Computed values

| Compound | Space group | System | experimental value | Method | Result |
|---|---|---|---|---|---|
| KGeH$_{3}$ | No. 62 | - | - | r2SCAN | volumetric mass density 2.30 g/cc; energy relative to competing phases -30 meV atom⁻¹; cohesion energy 2.53 eV/atom |
| strontium phosphide SrP$_{7}$ | No. 14 | (001) slab, top layer P, then P, P, P, P and P, from the bulk band edges | - | r2SCAN | surface ionisation energy 5.48 eV |
| PrY3S6 | P21/m | - | - | r2SCAN | Pr a-axis RMS displacement at 298 K 0.083 angstrom; r.m.s. amplitude of vibration of praseodymium parallel to the b axis at 298 K 0.077 angstrom; square root of the c-axis mean-square displacement (MSD) of Pr at 298 K 0.085 angstrom; Y a-axis RMS displacement at 298 K 0.090 angstrom; r.m.s. amplitude of vibration of yttrium parallel to the b axis at 298 K 0.083 angstrom; square root of the c-axis mean-square displacement (MSD) of Y at 298 K 0.085 angstrom |
| SbF$_{5}$ | No. 15 | - | - | r²SCAN with spin–orbit coupling | valence-band spin-splitting energy 0.00 meV; spin-splitting parameter α of the valence band 0.00 eV Å; spin-orbit-induced spin splitting in the conduction band 0.00 meV; SOC-induced spin-splitting parameter α (conduction band) 0.00 eV Å |
| SiGe | No. 44 | (001) plane strained biaxially by -1.6% | - | Tersoff (force field) | lowest zone-center optical phonon frequency (negative if imaginary) 185.5 cm-1 |
| Fe3V2W(PO4)6 | R3 | - | - | r²SCAN+U | occupation n_3d per Fe atom 5.6; iron 3d band centre (filled states only, valence band top at zero) -7.50 eV; occupation n_3d per V atom 3.4; vanadium 3d band centre (filled states only, valence band top at zero) -0.88 eV; occupation n_5d per W atom 3.3; tungsten 5d band centre (filled states only, valence band top at zero) -6.30 eV |
| InGeWO6 | P42nm | - | - | r²SCAN+U | E$_{hull}$ 35 meV atom⁻¹; volumetric mass density 7.80 g/cc |
| Pd-Ag-Au compound Pd$_{2}$Ag$_{9}$Au | No. 2 | - | - | r2SCAN | resistivity–mean free path product along the worst axis 11.9 ×10⁻¹⁶ Ω m² |
| Sr-Au-Sn compound SrAu$_{2}$Sn | No. 194 | - | - | r2SCAN | mean Sr Bader volume 19.2 Å³; mean Au Bader volume 28.0 Å³; mean Sn Bader volume 25.7 Å³ |
| calcium iridium fluoride CaIrF$_{6}$ | No. 225 | - | - | r2SCAN | calculated minimum vertical gap between the valence and conduction bands 0.36 eV |
| zinc arsenide ZnAs$_{2}$ | No. 33 | - | ZnAs2 (monoclinic, P21/c): electron mass = 0.35 m_e | HSE06 | conduction-band effective mass 0.44 m_e |
| LiTi2O4 | C2/m | - | - | r²SCAN+U | elastic constant C$_{44}$ 43.8 GPa; elastic constant C$_{55}$ 41.4 GPa; elastic constant C$_{66}$ 92.6 GPa; elastic constant C$_{15}$ -1.1 GPa; elastic constant C$_{25}$ 1.2 GPa; elastic constant C$_{35}$ 7.5 GPa |
| K2Zn3Se4 | Ibam | neutral Zn vacancy | - | r²SCAN+rVV10 | net moment change per monovacancy (ΔM$_{vac}$) 0.00 μ_B |
| CdO | R3m | - | CdO (Fm-3m): volume = 12.94 Å³/atom (diffraction) | LDA | cell volume per atom 15.7 A^3/atom |
| Ag$_{2}$B$_{2}$Te$_{3}$Se | No. 5 | - | - | r2SCAN | cell volume per atom 22.9 A^3/atom |
| lanthanum zinc silicide LaZnSi$_{2}$ | No. 11 | [100] axis strained by +1.5%, remaining dimensions unchanged | - | r2SCAN | calculated E$_{g}$ 0.00 eV |
| SrMg2WN4 | Pmn21 | - | - | r2SCAN | shear modulus 45.4 GPa; Young modulus 119 GPa; Poisson's ratio ν 0.31; volumetric mass density 5.31 g/cc; bulk modulus of elasticity 99.4 GPa; universal elastic anisotropy index 1.2 |
| Ni3Si | Pm-3m | - | formation enthalpy = -35.5 kcal/mol (β', cubic) | r²SCAN+rVV10 | ΔE$_{f}$ -0.45 eV/atom |
| aluminum oxide Al$_{2}$O$_{3}$ | No. 148 | - | Al2O3 (hR10, R-3c): band gap = 8.7 eV (ceramic, >99% purity) | sX-LDA | calculated minimum direct energy gap 7.634 eV |
| Pt-Au-Pd-Al compound PtAu$_{3}$Pd$_{3}$Al | No. 15 | - | - | PBEsol | cell volume per atom 15.3 A^3/atom |
| Y$_{4}$N$_{2}$Te$_{3}$ | No. 14 | - | - | r²SCAN+rVV10 | hole effective mass along the b axis 0.21 m_e; m* of holes at 9° from the normal to (001) 1.4 m_e; effective mass of holes at 9° to the a-axis 3.5 m_e |
| Th3P4-type Pa$_{3}$As$_{4}$ | - | - | - | r2SCAN | minimum Pa–As interatomic distance 2.93 angstrom |
| rubidium platinum sulfide Rb$_{2}$PtS$_{2}$ | No. 36 | - | - | r²SCAN+rVV10 | electron DOS effective mass 3.5 m_e; 300 K effective density of conduction-band states N$_{C}$ 1.6e+20 cm⁻³; energy separation between the two lowest conduction bands 0.03 eV; hole effective mass 1.6 m_e; hole density-of-states effective mass 2.4 m_e; effective DOS N$_{v}$ (T = 300 K) 9.6e+19 cm⁻³ |
| Sc-Rh-Sn compound Sc$_{2}$Rh$_{3}$Sn$_{2}$ | No. 160 | point defect $\mathrm{Si_{Sn}}$ (11-fold site), 1/8 substitution | - | HSE06 | substitutional energy 0.28 eV |
| LuTiO$_{3}$I | No. 12 | - | - | r²SCAN+rVV10 | minimum Ti–O interatomic distance 1.83 angstrom; minimum Lu–O interatomic distance 2.11 angstrom; minimum Lu–I interatomic distance 3.15 angstrom |
| cesium magnesium manganese bromide Cs$_{2}$MgMnBr$_{6}$ | No. 166 | - | - | r²SCAN+U+rVV10 | minimum Mg–Br interatomic distance 2.66 angstrom; minimum Mn–Br interatomic distance 2.68 angstrom; minimum Cs–Br interatomic distance 3.79 angstrom |
| Sc-Pd-Zn compound Sc$_{4}$PdZn$_{3}$ | No. 123 | - | - | r2SCAN | reflectance at 450 nm 41 %; reflectance at 550 nm 45 %; reflectance at 633 nm 51 %; reflectance at 650 nm 52 % |
| KScTe$_{2}$O$_{8}$ | No. 15 | - | - | r2SCAN | Sc quadrupolar coupling constant C$_{Q}$ (absolute value) 9.92 MHz; maximum scandium nuclear quadrupole resonance (NQR) frequency 2.12 MHz; EFG tensor eigenvalue V$_{zz}$ for Te -12.0 ×10²¹ V/m²; EFG asymmetry (Te) 0.99 |
| lithium europium bromide LiEuBr$_{4}$ | No. 88 | - | - | r²SCAN+rVV10 | saturation magnetic polarisation J$_{s}$ 0.42 T; spin polarization P at the Fermi energy 95 % |
| yttrium tungsten oxide Y$_{6}$WO$_{12}$ | No. 148 | (11$\bar{2}$0) slab, top layer Y, then O | - | r2SCAN | specific surface energy 1.31 J m-2 |
| V$_{2}$CoRuGeAs | No. 11 | double counting: fixed, bands: pbesol, kelvin: 600 | - | PBEsol+DMFT at 600 K with a fixed double counting, paramagnetic | paramagnetic DMFT band gap 0.0 eV; DMFT quasiparticle mass enhancement m*/m$_{b}$ 1.80; DMFT electronic specific heat coefficient per formula unit 31.8 mJ/(mol K²); largest PM-state long-lived site magnetic moment along one axis calculated with DMFT 0.94 μ_B; maximum root-mean-square z component of the instantaneous local moment in DMFT 2.10 μ_B |
| cesium zinc oxide Cs$_{4}$ZnO$_{3}$ | No. 14 | - | - | r²SCAN+rVV10 | E$_{hull}$ 0.0 meV atom⁻¹; cohesion energy 3.08 eV/atom; volumetric mass density 5.24 g/cc |